| Formula | Symmetry | Case | Functional | Result | measured |
|---|---|---|---|---|---|
| Ti3Ru4Ge | Pmmm, #47 | - | r2SCAN | E_above_hull 47 meV per atom; cohesive energy 6.14 eV atom⁻¹; electronic density of states at the Fermi level N(E_F) 0.14 per eV per atom; bare electronic specific heat coefficient γ 2.64 mJ/(mol K²); ρ_calc 9.11 g/cm3 | - |
| Y6GaAs2 | P-62m, #189 | - | r2SCAN+rVV10 | E_above_hull 69 meV per atom; cohesive energy 4.84 eV atom⁻¹; electronic density of states at the Fermi level N(E_F) 0.59 per eV per atom; bare electronic specific heat coefficient γ 12.60 mJ/(mol K²); ρ_calc 5.49 g/cm3 | - |
| BaCa2Pt2 | I4/mmm | - | r2SCAN | E_above_hull 63 meV per atom; cohesive energy 4.33 eV atom⁻¹; electronic density of states at the Fermi level N(E_F) 0.54 per eV per atom; bare electronic specific heat coefficient γ 6.40 mJ/(mol K²); ρ_calc 7.24 g/cm3; energy of formation including the spin-orbit interaction -0.770 eV atom⁻¹ | - |
| RbPtOsO6 | Imma, #74 | - | r2SCAN | E_above_hull 47 meV per atom; cohesive energy 4.60 eV atom⁻¹; electronic density of states at the Fermi level N(E_F) 0.37 per eV per atom; bare electronic specific heat coefficient γ 7.92 mJ/(mol K²); ρ_calc 7.36 g/cm3; energy of formation including the spin-orbit interaction -1.106 eV atom⁻¹ | - |
| Mg2HfIr3 | Cmmm, #65 | - | r2SCAN | E_above_hull 0.0 meV per atom; cohesive energy 5.94 eV atom⁻¹; electronic density of states at the Fermi level N(E_F) 0.26 per eV per atom; bare electronic specific heat coefficient γ 3.60 mJ/(mol K²); ρ_calc 14.28 g/cm3; energy of formation including the spin-orbit interaction -0.727 eV atom⁻¹ | - |
| Sr2CrPd3As4 | P-4m2 | - | r2SCAN | E_above_hull 47 meV per atom; cohesive energy 3.88 eV atom⁻¹; electronic density of states at the Fermi level N(E_F) 0.50 per eV per atom; bare electronic specific heat coefficient γ 11.7 mJ/(mol K²); ρ_calc 6.98 g/cm3 | - |
| Ta2TiSiC4 | P3m1 | -1% biaxial strain in the (10-10) plane | PBEsol+DMFT | Sommerfeld coefficient γ 11.296 mJ/(mol K²) | - |
| ordered NiIn0.5Al0.5 | P4/mmm, #123 | - | r2SCAN | E_above_hull 67 meV per atom; cohesive energy 4.21 eV atom⁻¹; electronic density of states at the Fermi level N(E_F) 0.43 per eV per atom; bare electronic specific heat coefficient γ 2.04 mJ/(mol K²); ρ_calc 8.01 g/cm3 | - |
| CuRh5Se8 | F-43m, #216 | - | r2SCAN | E_above_hull 28 meV per atom; cohesive energy 4.13 eV atom⁻¹; electronic density of states at the Fermi level N(E_F) 0.46 per eV per atom; bare electronic specific heat coefficient γ 15.3 mJ/(mol K²); ρ_calc 7.33 g/cm3 | - |
| Ir2ZnSi | Fm-3m, #225 | - | r2SCAN | E_above_hull 103 meV per atom; cohesive energy 5.53 eV atom⁻¹; electronic density of states at the Fermi level N(E_F) 0.31 per eV per atom; bare electronic specific heat coefficient γ 2.92 mJ/(mol K²); ρ_calc 15.15 g/cm3; energy of formation including the spin-orbit interaction -0.411 eV atom⁻¹ | - |
| TaRuS4 | Amm2, #38 | - | r2SCAN+rVV10 | E_above_hull 97 meV per atom; cohesive energy 5.43 eV atom⁻¹; electronic density of states at the Fermi level N(E_F) 0.32 per eV per atom; bare electronic specific heat coefficient γ 4.56 mJ/(mol K²); ρ_calc 6.11 g/cm3; energy of formation including the spin-orbit interaction -0.873 eV atom⁻¹ | - |
| Nb3Au | Cmmm, #65 | - | r2SCAN | E_above_hull 26 meV per atom; cohesive energy 5.79 eV atom⁻¹; electronic density of states at the Fermi level N(E_F) 0.71 per eV per atom; bare electronic specific heat coefficient γ 6.72 mJ/(mol K²); ρ_calc 11.15 g/cm3; energy of formation including the spin-orbit interaction -0.126 eV atom⁻¹ | Nb3Au (A15, Pm-3n): Sommerfeld coefficient = 22.84 mJ/(mol K²) |
| VHf2S3Se3 | P3m1, #156 | lattice fixed to that of VPt2S3Se3 | PBEsol+DMFT | Sommerfeld coefficient γ 32.571 mJ/(mol K²) | - |
| Y2RuIn3 | P63/mmc | (10-10) surface, 5.0 Å film | PBEsol+DMFT | Sommerfeld coefficient γ 10.836 mJ/(mol K²) | - |
| Nb2V3Ga | P63/mmc, #194 | - | r2SCAN | E_above_hull 25 meV per atom; cohesive energy 5.15 eV atom⁻¹; electronic density of states at the Fermi level N(E_F) 1.05 per eV per atom; bare electronic specific heat coefficient γ 14.82 mJ/(mol K²); ρ_calc 7.52 g/cm3 | - |
| LaSb2P | Pm, #6 | - | r2SCAN+rVV10 | E_above_hull 61 meV per atom; cohesive energy 4.19 eV atom⁻¹; electronic density of states at the Fermi level N(E_F) 0.012 per eV per atom; bare electronic specific heat coefficient γ 0.12 mJ/(mol K²); ρ_calc 6.24 g/cm3; energy of formation including the spin-orbit interaction -0.848 eV atom⁻¹ | - |
| NbZn5 | Cmmm, #65 | - | r2SCAN | E_above_hull 39 meV per atom; cohesive energy 2.40 eV atom⁻¹; electronic density of states at the Fermi level N(E_F) 0.27 per eV per atom; bare electronic specific heat coefficient γ 3.78 mJ/(mol K²); ρ_calc 7.92 g/cm3 | - |
| monoclinic hafnia (HfO2) | - | - | r2SCAN | volume V at room temperature 11.64 Å3/atom; density at room temperature 10.01 g/cm3; static bulk modulus 198 GPa; volumetric elastic modulus at 0 K 200 GPa; volumetric elastic modulus at room temperature 201 GPa; Cp at room temperature 57.0 J/(mol K) | volume = 11.53 Å³/atom (diffraction), density = 10.108 g/cm³ (monoclinic, baddeleyite type, 298 K, X-ray density), bulk modulus = 195 GPa (X-ray diffraction under pressure), heat capacity = 60.3 J/(mol K) (298.15 K, evaluated compilation) |
| Fe3GaIn2 | P4/mmm, #123 | - | PBEsol+DMFT | Sommerfeld coefficient γ 78.30 mJ/(mol K²) | - |
| YNi4Al | Cmmm, #65 | - | PBEsol+DMFT | Sommerfeld coefficient γ 8.844 mJ/(mol K²) | YNi4Al (Haucke compound, P6/mmm): Sommerfeld coefficient = 11.82 mJ/(mol K²) (polycrystal, low-temperature calorimetry) |
| LuNi4Au | F-43m, #216 | - | PBEsol+DMFT | Sommerfeld coefficient γ 26.544 mJ/(mol K²) | - |
| Nb5PdPt4 | P4/mmm, #123 | - | r2SCAN | E_above_hull 16 meV per atom; cohesive energy 6.53 eV atom⁻¹; electronic density of states at the Fermi level N(E_F) 0.60 per eV per atom; bare electronic specific heat coefficient γ 14.1 mJ/(mol K²); ρ_calc 13.9 g/cm3; energy of formation including the spin-orbit interaction -0.623 eV atom⁻¹ | - |
| La6Ag2In | Immm, #71 | - | r2SCAN | E_above_hull 53 meV per atom; cohesive energy 3.77 eV atom⁻¹; electronic density of states at the Fermi level N(E_F) 1.24 per eV per atom; bare electronic specific heat coefficient γ 26.19 mJ/(mol K²); ρ_calc 6.60 g/cm3 | - |
| dimolybdenum nitride (Mo2N) | P63/mmc, #194 | - | PBEsol+DMFT | Sommerfeld coefficient γ 7.050 mJ/(mol K²) | - |